Simulation summary

We ran r²SCAN on monoclinic Ca₁₇Mg₁₁Al [Cm] and found that its formation energy is -0.04 eV per atom.
We ran r²SCAN on tetragonal ZrCuGe₂ [P4/nmm] and found that its electron phonon coupling lambda is 0.44, its three lowest branches share of lambda is 14 %, its superconducting temperature is 0.69 K, its superconducting temperature anisotropic is 0.80 K, its superconducting temperature by McMillan's formula is 0.77 K and its superconducting temperature by Allen and Dynes formula is 0.78 K.
We ran r2SCAN+rVV10 on triclinic C₁₄H₉ClF₂O₂S [P1̄] and found that its electron mass (at 3° from [101]) is 2.1 m_e, its electron mass (at 19° from the normal to the ac plane) is 23 m_e and its electron mass (at 20° from [1−1−1]) is 36 m_e.
As measured, CuI (F-43m) has a highest zone-centre phonon of 133.3 cm⁻¹ (zinc blende (gamma), single crystal, 10 K, first-order Raman scattering). We ran GGA-PBEsol on gamma-CuI [F-43m] (remark: without LO-TO splitting) and found that its highest zone-center phonon frequency is 146 cm⁻¹.
We ran r2SCAN+rVV10 on monoclinic CuNbF₈ [P2₁] and found that its volume is 12.9 Å³ per atom.
When the (11-24) surface of δ-AuSn [P63/mmc] is calculated with r²SCAN, the surface energy is 0.71 J/m².
When orthorhombic GaNb₃O₉ [Pmc2₁] is calculated with r²SCAN, the field gradient Vzz (Ga) is -8.70 ×10²¹ V/m², the field gradient's asymmetry (Ga) is 0.14, the quadrupole coupling size (Ga) is 36.0 MHz and the highest NQR line (Ga) is 18.0 MHz.
When triclinic C₄H₅N₃I₂ [P1̄] is calculated with r2SCAN with spin–orbit coupling, the valence spin splitting is 0.00 meV, the valence spin splitting coefficient α is 0.00 eV Å, the conduction spin splitting is 0.00 meV and the conduction spin splitting coefficient α is 0.00 eV Å.
When monoclinic Lu₂WO₆ (100) covered by hexagonal ZrB₂ (112̄0) is calculated with r2SCAN+rVV10, the shortest distance across is 1.51 Å and the interface dipole is 0.301 eV.
We ran r2SCAN and HSE06 on Gd2Be2GeO7 [P-421m] and found that its elastic constant (C11) is 288 GPa, its elastic constant (C12) is 124 GPa, its elastic constant (C13) is 94.7 GPa, its elastic constant (C33) is 274 GPa, its elastic constant (C44) is 76.8 GPa and its elastic constant (C66) is 99.2 GPa.
When triclinic PbAu₂O₅ [P1] is calculated with r2SCAN+rVV10, the largest atomic moment is 0.58 μB, the magnetisation is 0.00 T and the lead of parallel spins over the best other order is -9 meV per magnetic atom.
We ran r²SCAN on stranskiite (CuZn₂(AsO₄)₂) and found that its nearest neighbours (As–O) is 1.67 Å, its nearest neighbours (Cu–O) is 1.90 Å and its nearest neighbours (Zn–O) is 1.95 Å.
We ran r²SCAN on tetragonal Cu₅CoGa₂S₈ [I4̄m2] and found that its net magnetic moment is 0.00 μB per atom.
We ran r2SCAN+D4 on AlClIBr [P1] (remark: doubtful: it includes the strain energy of another functional's geometry) and found that its formation energy is -1.38 eV per atom.
We ran GGA-PBEsol on tetragonal ZnSnBi₂ [I4̄2d] (under uniaxial strain of +0.75% in the [001] direction) and found that its lowest optical phonon at the zone centre (negative if imaginary) is 25.63 cm⁻¹.
When tetragonal SrGaN [P4/nmm] is calculated with r²SCAN, the field gradient Vzz (Sr) is 5.42 ×10²¹ V/m², the field gradient's asymmetry (Sr) is 0.00, the quadrupole coupling size (Sr) is 40.0 MHz, the highest NQR line (Sr) is 6.66 MHz, the field gradient Vzz (Ga) is -20.9 ×10²¹ V/m² and the field gradient's asymmetry (Ga) is 0.00.